First-principles data

When Ga2O3 (Cmc21) is calculated with r2SCAN shifted to the HSE06 gap, the n(0) is 1.68, the optical permittivity ε_opt is 2.83, the real part of the complex refractive index at 589 nm is 1.71, the birefringence in the long-wavelength limit is 0.031, the birefringence at 589 nm is 0.031 and the Abbe number is 38. When Ga2O3 (β, C2/m) is measured, the refractive index is 1.95 (at 800 nm, approximate, anisotropy very small) and the electronic permittivity is 3.57.

We ran r2SCAN+rVV10 shifted to the HSE06 gap on NbBr3Cl (#12) and found that its n(0) is 2.41, its optical permittivity ε_opt is 5.81, its real part of the complex refractive index at 589 nm is 2.71, its birefringence in the long-wavelength limit is 0.513, its birefringence at 589 nm is 0.775 and its direct absorption onset at α = 1 μm⁻¹ is 2.38 eV.

When CaGa2Br8 (C2/m) is calculated with r2SCAN+rVV10 shifted to the HSE06 gap, the n(0) is 1.81, the optical permittivity ε_opt is 3.29, the real part of the complex refractive index at 589 nm is 1.85, the birefringence in the long-wavelength limit is 0.051, the birefringence at 589 nm is 0.055 and the Abbe number is 29.

When K2NaScAs2 (#72) is calculated with r2SCAN+rVV10 shifted to the HSE06 gap, the n(0) is 2.41, the optical permittivity ε_opt is 5.79, the real part of the complex refractive index at 589 nm is 2.77, the birefringence in the long-wavelength limit is 0.196, the birefringence at 589 nm is 0.404 and the direct absorption onset at α = 1 μm⁻¹ is 2.38 eV.

We ran r2SCAN shifted to the HSE06 gap on KRhSnO4 (#74) and found that its n(0) is 2.11, its optical permittivity ε_opt is 4.45, its real part of the complex refractive index at 589 nm is 2.19, its birefringence in the long-wavelength limit is 0.180, its birefringence at 589 nm is 0.234 and its Abbe number is 17.

We ran r2SCAN+U+rVV10 shifted to the HSE06 gap on MnGeCl4 (#12) and found that its n(0) is 2.04, its optical permittivity ε_opt is 4.14, its real part of the complex refractive index at 589 nm is 2.10, its birefringence in the long-wavelength limit is 0.118, its birefringence at 589 nm is 0.133 and its Abbe number is 21.

We ran r2SCAN shifted to the HSE06 gap on Ag5SbS4Br2 (Amm2) and found that its n(0) is 2.52, its optical permittivity ε_opt is 6.36, its real part of the complex refractive index at 589 nm is 2.92, its birefringence in the long-wavelength limit is 0.049, its birefringence at 589 nm is 0.037 and its direct absorption onset at α = 1 μm⁻¹ is 1.81 eV.

We ran r2SCAN+rVV10 shifted to the HSE06 gap on MgGaAlSe4 (#82) and found that its n(0) is 2.35, its optical permittivity ε_opt is 5.54, its real part of the complex refractive index at 589 nm is 2.48, its birefringence in the long-wavelength limit is 0.003, its birefringence at 589 nm is 0.011 and its Abbe number is 14.

We ran r2SCAN shifted to the HSE06 gap on cubic Tm2O3 (remark: 4f levels left out) and found that its n(0) is 1.88, its optical permittivity ε_opt is 3.53, its real part of the complex refractive index at 589 nm is 1.91, its Abbe number is 48, its direct absorption onset at α = 1 μm⁻¹ is 5.67 eV and its calculated absorption threshold measured from the band-gap energy is 0.04 eV. When Tm2O3 (Ia-3) is measured, the refractive index is 1.95.

We ran r2SCAN+rVV10 shifted to the HSE06 gap on RbNdTe2 (#166) and found that its n(0) is 2.47, its optical permittivity ε_opt is 6.12, its real part of the complex refractive index at 589 nm is 2.79, its birefringence in the long-wavelength limit is 0.165, its birefringence at 589 nm is 0.306 and its direct absorption onset at α = 1 μm⁻¹ is 2.69 eV.

We ran r2SCAN shifted to the HSE06 gap on SrB2O4 (#66) and found that its n(0) is 1.64, its optical permittivity ε_opt is 2.69, its real part of the complex refractive index at 589 nm is 1.65, its birefringence in the long-wavelength limit is 0.019, its birefringence at 589 nm is 0.018 and its Abbe number is 91. Experiment gives SrB2O4 (Pbcn) a refractive index of 1.66 (powder, at 589 nm, greatest principal value, grain immersion).

We ran r2SCAN+rVV10 shifted to the HSE06 gap on PuCl4 (Cmmm) and found that its n(0) is 1.94, its optical permittivity ε_opt is 3.78, its real part of the complex refractive index at 589 nm is 2.04, its birefringence in the long-wavelength limit is 0.294, its birefringence at 589 nm is 0.384 and its direct absorption onset at α = 1 μm⁻¹ is 2.71 eV.

When Tl3Pm2TbTe6 (#12) is calculated with r2SCAN+rVV10 shifted to the HSE06 gap, the n(0) is 3.01, the optical permittivity ε_opt is 9.06, the real part of the complex refractive index at 589 nm is 3.55, the birefringence in the long-wavelength limit is 0.036, the birefringence at 589 nm is 0.031 and the direct absorption onset at α = 1 μm⁻¹ is 2.22 eV.

We ran r2SCAN shifted to the HSE06 gap on Rb2PbUO6 (#225) and found that its n(0) is 2.23, its optical permittivity ε_opt is 4.96, its real part of the complex refractive index at 589 nm is 2.37, its Abbe number is 9.3, its direct absorption onset at α = 1 μm⁻¹ is 2.95 eV and its calculated absorption threshold measured from the band-gap energy is 0.03 eV.

When K2DyHoSe4 (#10) is calculated with r2SCAN+rVV10 shifted to the HSE06 gap, the n(0) is 2.28, the optical permittivity ε_opt is 5.22, the real part of the complex refractive index at 589 nm is 2.43, the birefringence in the long-wavelength limit is 0.124, the birefringence at 589 nm is 0.172 and the direct absorption onset at α = 1 μm⁻¹ is 3.51 eV.

When Ca2P2S6 (#12) is calculated with r2SCAN+rVV10 shifted to the HSE06 gap, the n(0) is 2.17, the optical permittivity ε_opt is 4.71, the real part of the complex refractive index at 589 nm is 2.25, the birefringence in the long-wavelength limit is 0.169, the birefringence at 589 nm is 0.189 and the Abbe number is 20.

When Rb3Ce2TmS6 (#12) is calculated with r2SCAN+rVV10 shifted to the HSE06 gap, the n(0) is 2.00, the optical permittivity ε_opt is 3.99, the real part of the complex refractive index at 589 nm is 2.05, the birefringence in the long-wavelength limit is 0.083, the birefringence at 589 nm is 0.097 and the Abbe number is 25.

When BaCuFeAmO5 (P4mm) is calculated with r2SCAN+U shifted to the HSE06 gap, the n(0) is 2.53, the optical permittivity ε_opt is 6.41, the real part of the complex refractive index at 589 nm is 3.59, the birefringence in the long-wavelength limit is 0.538, the birefringence at 589 nm is 1.664 and the direct absorption onset at α = 1 μm⁻¹ is 2.07 eV.

We ran r2SCAN+rVV10 shifted to the HSE06 gap on UHSBr (R3m) and found that its n(0) is 2.72, its optical permittivity ε_opt is 7.39, its real part of the complex refractive index at 589 nm is 3.21, its birefringence in the long-wavelength limit is 0.793, its birefringence at 589 nm is 1.348 and its direct absorption onset at α = 1 μm⁻¹ is 2.70 eV.

We ran r2SCAN+rVV10 shifted to the HSE06 gap on C15H10BrClO (#2) and found that its n(0) is 1.93, its optical permittivity ε_opt is 3.73, its real part of the complex refractive index at 589 nm is 2.06, its birefringence in the long-wavelength limit is 0.655, its birefringence at 589 nm is 0.868 and its direct absorption onset at α = 1 μm⁻¹ is 3.04 eV.

When K2HoYTe4 (P2/m) is calculated with r2SCAN+rVV10 shifted to the HSE06 gap, the n(0) is 2.49, the optical permittivity ε_opt is 6.18, the real part of the complex refractive index at 589 nm is 2.77, the birefringence in the long-wavelength limit is 0.165, the birefringence at 589 nm is 0.295 and the direct absorption onset at α = 1 μm⁻¹ is 2.92 eV.

We ran r2SCAN shifted to the HSE06 gap on TlAlV2O8 (#12) and found that its n(0) is 2.10, its optical permittivity ε_opt is 4.41, its real part of the complex refractive index at 589 nm is 2.17, its birefringence in the long-wavelength limit is 0.125, its birefringence at 589 nm is 0.129 and its Abbe number is 21.

We ran r2SCAN shifted to the HSE06 gap on K5(AsO4)F2 (#38) and found that its n(0) is 1.51, its optical permittivity ε_opt is 2.28, its real part of the complex refractive index at 589 nm is 1.52, its birefringence in the long-wavelength limit is 0.003, its birefringence at 589 nm is 0.002 and its Abbe number is 59.

We ran r2SCAN+rVV10 shifted to the HSE06 gap on BaCa2SnBr8 (#10) and found that its n(0) is 1.90, its optical permittivity ε_opt is 3.62, its real part of the complex refractive index at 589 nm is 1.97, its birefringence in the long-wavelength limit is 0.020, its birefringence at 589 nm is 0.017 and its Abbe number is 19.

We ran r2SCAN+rVV10 shifted to the HSE06 gap on C11H16O2 (#4) and found that its n(0) is 1.64, its optical permittivity ε_opt is 2.69, its real part of the complex refractive index at 589 nm is 1.66, its birefringence in the long-wavelength limit is 0.037, its birefringence at 589 nm is 0.036 and its Abbe number is 47.

We ran r2SCAN shifted to the HSE06 gap on orthorhombic Gd2TiO5 and found that its n(0) is 2.07, its optical permittivity ε_opt is 4.27, its real part of the complex refractive index at 589 nm is 2.11, its birefringence in the long-wavelength limit is 0.049, its birefringence at 589 nm is 0.053 and its Abbe number is 32.

We ran r2SCAN+rVV10 shifted to the HSE06 gap on RuBi4I2 (#87) and found that its n(0) is 3.50, its optical permittivity ε_opt is 12.2, its real part of the complex refractive index at 589 nm is 3.72, its birefringence in the long-wavelength limit is 0.356, its birefringence at 589 nm is 0.445 and its direct absorption onset at α = 1 μm⁻¹ is 1.33 eV.

When C5H11NO (#43) is calculated with r2SCAN+rVV10 shifted to the HSE06 gap, the n(0) is 1.58, the optical permittivity ε_opt is 2.49, the real part of the complex refractive index at 589 nm is 1.59, the birefringence in the long-wavelength limit is 0.009, the birefringence at 589 nm is 0.009 and the Abbe number is 64.

We ran r2SCAN+rVV10 shifted to the HSE06 gap on C12H12CoN10O10S2 (#2) and found that its n(0) is 1.65, its optical permittivity ε_opt is 2.72, its real part of the complex refractive index at 589 nm is 1.67, its birefringence in the long-wavelength limit is 0.161, its birefringence at 589 nm is 0.169 and its Abbe number is 51.

When C4H5N3O2 (#14) is calculated with r2SCAN+rVV10 shifted to the HSE06 gap, the n(0) is 1.66, the optical permittivity ε_opt is 2.76, the real part of the complex refractive index at 589 nm is 1.69, the birefringence in the long-wavelength limit is 0.348, the birefringence at 589 nm is 0.376 and the Abbe number is 35.

We ran r2SCAN+U shifted to the HSE06 gap on Cs4UBr7 (#12) and found that its n(0) is 1.68, its optical permittivity ε_opt is 2.84, its real part of the complex refractive index at 589 nm is 1.73, its birefringence in the long-wavelength limit is 0.009, its birefringence at 589 nm is 0.015 and its Abbe number is 13.

We ran r2SCAN+rVV10 shifted to the HSE06 gap on Bi2MgSe4 (Fd-3m) and found that its n(0) is 3.17, its optical permittivity ε_opt is 10.0, its real part of the complex refractive index at 589 nm is 3.75, its direct absorption onset at α = 1 μm⁻¹ is 2.40 eV, its calculated absorption threshold measured from the band-gap energy is 0.63 eV and its direct absorption onset at α = 10 μm⁻¹ is 2.65 eV.